First-principles data

Calculations on CdTe<sub>2</sub> in Pa-3, #205 with DFT-HSE06 yield a calculated band gap of 1.05 eV. Experimentally, CdTe2 (Pa-3) has a band gap of 1.08 eV (film, indirect gap).

With DFT-PBEsol, we obtain for Ag<sub>6</sub>GaBi in Pmm2, #25 ((001) in-plane biaxial strain of -2.25%) a calculated band gap of 0.00 eV.

With GW (G₀W₀@PBE), we obtain for zincblende beryllium selenide a calculated band gap of 3.74 eV. As measured, it has a band gap of 4.2 eV.

Calculations on BaTlPb in P3m1, #156 with DFT-PBEsol yield a calculated band gap of 0.00 eV.

Calculations on δ-lithium aluminate with DFT-HSE06 yield a calculated band gap of 8.15 eV.

With PW91, we obtain for NaAgCl<sub>2</sub> in P4/mmm, #123 a calculated band gap of 1.31 eV.

With DFT-PBE, we obtain for Ga<sub>2</sub>AlP<sub>3</sub> in I-4m2, #119 a calculated band gap of 1.71 eV.

Calculations on NaTlCO3 in C2/m with r²SCAN+rVV10 yield a calculated band gap of 2.28 eV.